DFT results

At the r²SCAN level, Ca2GdAs2 [R-3m] shows a total magnetic moment per atom of 0.0 μ_B/atom.
According to r²SCAN, corundum-type In2O3 [R-3c] has a density of 7.23 g/cc, a formation energy ΔEcp relative to the most competing phases of 21 meV atom⁻¹ and a cohesion energy of 4.49 eV per atom. As measured, it has a density of 7.311 g/cm³ (hexagonal). As measured, In2O3 (Ia-3) has a cohesive energy of 4.46 eV per atom (heats of formation).
At the GGA-PBEsol level, InAlN2 [I-42d] shows a C33 of 219.3 GPa, a C44 of 123.8 GPa, a Poisson's ratio (Voigt–Reuss–Hill average) of 0.288, a HV (empirical estimate) of 12.47 GPa, an aggregate compressional wave velocity VP of 7.066 km/s and an isotropic aggregate VS of 3.859 km/s.
At the GGA-PBEsol level, K4IF3 [Pm-3m, no. 221] shows a B0 of 19 GPa.
According to GGA-PBEsol, M'-type YTaO4 has a harmonic mean of the directional hole effective masses of 1.847 m_e, an isotropic shear modulus μ (Hill approximation) of 74.37 GPa, a VRH Young's modulus of 192.6 GPa, a Poisson's ratio (Voigt–Reuss–Hill average) of 0.295 and an aggregate compressional wave velocity VP of 5.788 km/s. As measured, YTaO4 (P2/c) has a Young's modulus of 182 GPa (film, nanoindentation).
According to r²SCAN, NaTe [I4/mcm, no. 140] has a volume of 29 Å^3/atom.
According to DFT-LDA, Mn5Si3C [P63/mcm, no. 193] (remark: the magnetic order is undecided) has a largest atom-resolved magnetic moment of 0.19 μB, a saturation magnetisation μ_0M_s of 0.06 T, a magnitude of the spin polarization at the Fermi level of 19 % and an E(lowest non-FM order) − E(FM) of 0.0 meV per magnetic atom.
At the r²SCAN level, K2NaOsO6 [Imm2, no. 44] shows a density of 4.45 g/cc, a formation energy ΔEcp relative to the most competing phases of 42 meV atom⁻¹ and a cohesion energy of 4.21 eV per atom.
At the PET-OMAD-S+D3(BJ) (machine-learned potential) level, antifluorite Li2Se shows a directionally averaged lattice thermal conductivity κL at 300 K of 14.47 W m-1 K-1 and an average κL at 300 K (isotopically pure) of 16.37 W m-1 K-1.
At the HSE06@PBE level, an atomically thin sheet of Li4OI2 [I4/mmm, no. 139] (N = 2 layers) shows a calculated bandgap energy of 5.5 eV.
At the DFT-LDA level, RbBiTi2O6 [Imm2, no. 44] shows an electronic part of the relative permittivity (εel) of 6.29, a lowest zone-center optical phonon frequency of 42 cm^-1 and a frequency of the highest optical mode at the Γ point (LO–TO splitting included) of 832 cm^-1.
At the HSE level, ZrSn [F-43m, no. 216] shows an E_f of 0.6 eV per atom.
At the the Bethe-Salpeter equation (on r2SCAN's bands) level, ZrCl4 [Pca21, no. 29] shows a first bright exciton's total oscillator strength of 0.21 per nm³, a singlet–triplet energy gap ΔEST of 213.6 meV, an oscillator strength of the first bright exciton along its strongest polarization direction of 0.6 per nm³, a Bethe-Salpeter binding energy Eb of the first singlet exciton of 1.874 eV and an E(first bright exciton) − E(S1) of 658 meV.
According to r²SCAN, NbReSi [Pnma] has an E_f of -0.5 eV per atom.
At the r²SCAN level, Sc4RhPt6Ga6 [Im-3m] shows a total magnetic moment per atom of 0.0 μ_B/atom.
According to a hybrid's calculation of manganese's light (HSE06 ΔSCF on r2SCAN+U's structure, scaled to measurement), BaZnBr4 [P212121, no. 19] has a photon energy of Mn(II) emission of 2.26 eV.
At the PET-OMAD-S (machine-learned potential) level, Heusler LuNi2Sn [Fm-3m, no. 225] shows a B0 of 126 GPa.
At the Boltzmann equation in PET-MAD, on a structure that the potential relaxed and DFT didn't level, Mg2TaN3 [C2/c, no. 15] (temperature: 300) shows a mean lattice thermal conductivity κL at 300 K (BTE, machine learning potential) of 3.51 W m-1 K-1, a phonon thermal conductivity in the direction of highest conductivity at 300 K from Boltzmann transport calculations with an ML potential of 5.29 W m-1 K-1, a smallest principal value of the MLIP-based BTE lattice thermal conductivity tensor at 300 K of 2.17 W m-1 K-1, a ratio of κL along the most conductive direction to that along the least conductive at 300 K (Boltzmann transport, ML interatomic potential) of 2.44, a directionally averaged lattice thermal conductivity κL of the isotopically pure crystal at 300 K from the phonon BTE with an ML potential of 3.57 W m-1 K-1 and an average phonon linewidth-to-frequency ratio at 300 K from the Boltzmann transport equation with a machine-learned interatomic potential of 4.3 %.
According to GGA-PBEsol, Mg2In [I4/mmm] (wavelength: 633, thickness: 10) has a minimum plasma frequency over polarization directions of 8.23 eV, a second-highest principal plasma energy divided by the highest of 1, a power reflection coefficient at 633 nm of 90 %, a −ε1/ε2 at 633 nm of 2.80, a L* colour parameter of 96 and an a* of 0.00.
At the r2SCAN+rVV10 level, CsSeCN [R3m, no. 160] shows a volume of 36 Å^3/atom.
At the HSE06@PBE level, HgZnS2 [P3m1, no. 156] shows a calculated smallest direct gap of 1.453 eV.
At the GGA-PBEsol level, hexagonal-diamond Ge (pressure: 1.5 GPa) shows a volume of 22 Å^3/atom. In experiments on Ge (Fd-3m) at ambient pressure, the volume is 22.63 Å³/atom (298 K, diffraction).
At the PET-OMat-S+D3(BJ) (machine-learned potential) level, the point defect Se(W)^0 (site 1 of 4) in W4SSe7 [P3m1, no. 156] (36-atom host supercell, chemical potentials taken from the elemental phases) shows an E_form of 4.6 eV.
According to AM05, wurtzite CdS [P63mc, no. 186] has a calculated bandgap energy of 1.1 eV. Experiment gives it a band gap of 2.41 eV.
According to r2SCAN with spin-orbit coupling, wurtzite InP has a bandgap computed using r2SCAN with SOC of 1.01 eV. Measurements on InP (P63mc) find a band gap of 1.42 eV (nanostructure, 300 K, photoluminescence).
At the r²SCAN level, LaIrAl4Si2 [P4/mmm, no. 123] shows a density of 5.62 g/cc, a formation energy ΔEcp relative to the most competing phases of -63 meV atom⁻¹, a cohesion energy of 5.06 eV per atom and a D(EF) of 0.28 per eV per atom.
At the GGA-PBE level, fcc Cu (pressure: 8 GPa) shows a density of states within about 0.2 eV of the Fermi energy of 0.294 states/eV per atom, a mean carrier speed at the Fermi energy of 11.05 10⁵ m/s, a Drude plasma energy ħω_p averaged over directions of 9.135 eV and a directionally averaged resistivity–mean free path product of 6.551 10⁻¹⁶ Ω m². Experimentally, Cu (Fm-3m) at ambient pressure has a plasma energy of 8.8 eV (Drude fit to optical data).
According to PET-MAD-S 1.6 (machine-learned potential), SnSi5 [P21/m, no. 11] ((001)-plane biaxial strain: -2%) has an E_strain of 9.244 meV atom⁻¹ and a mean in-plane normal stress in the tension-positive convention of -3.369 GPa.
According to r²SCAN, LuNiB4 [Cmmm, no. 65] has a volume of 9 Å^3/atom.
At the r²SCAN level, Y5P4 [I4/m, no. 87] shows an E_f of -1.7 eV per atom.
At the r²SCAN level, V5P3 [P63/mcm, no. 193] shows a volume of 12 Å^3/atom.
According to PBEsol, at 300 K with vibrations, LaCr2B6 [Immm, no. 71] has a finite-temperature volume V at 300 K (DFT-PBEsol, vibrations included) of 9.47 Å^3/atom.